Computed values

double perovskite NaBa2IO6 | r²SCAN | lattice vibrational free energy at 50 K: 59 meV atom⁻¹ | lattice vibrational free energy at 100 K: 56 meV atom⁻¹ | lattice vibrational free energy at 200 K: 44 meV atom⁻¹ | lattice vibrational free energy at 298 K: 23 meV atom⁻¹ | lattice vibrational free energy at 600 K: -78 meV atom⁻¹ | lattice vibrational free energy at 1000 K: -268 meV atom⁻¹
TiNb5C6 in C2/m | r²SCAN | interband ε2 at 3 eV: 9.8 | interband ε2 at 5 eV: 12
sodium tetrafluoroaurate in I4/mcm | r²SCAN | zz component of the Na electric-field-gradient tensor in its principal axis system: 0.46 ×10²¹ V/m² | electric field gradient asymmetry η at the sodium nucleus: 0.00 | size of the Na NMR quadrupolar coupling CQ: 1.15 MHz | highest ν_NQR(Na): 0.576 MHz | zz component of the F electric-field-gradient tensor in its principal axis system: 21.7 ×10²¹ V/m² | electric field gradient asymmetry η at the fluorine nucleus: 0.08
Cu2SiSe3 in Cc | r²SCAN | elastic modulus c11: 124 GPa | elastic modulus c12: 49.0 GPa | elastic modulus c13: 42.2 GPa | elastic modulus c22: 128 GPa | elastic modulus c23: 45.0 GPa | elastic modulus c33: 124 GPa
Pb2UO2(PO4)2 in P-1 | r²SCAN | effective hole mass along a direction 5 degrees from the crystallographic b axis: 1.2 mₑ | mh* (13° from a*): 11 mₑ | mh* (⊥ ab plane): 41 mₑ
Y2CoC4 in Ibam | r²SCAN | compression modulus: 146 GPa
heazlewoodite (trinickel disulfide) | vdW-DF2 | atomic volume: 15 Å³/atom; vs observed: volume 13.60 Å³/atom (diffraction)
Mg14AgSn in P4/mmm, 119Sn Mössbauer spectrum | r²SCAN | chemical isomer shift of tin relative to SnO2 or CaSnO3: 2.16 mm/s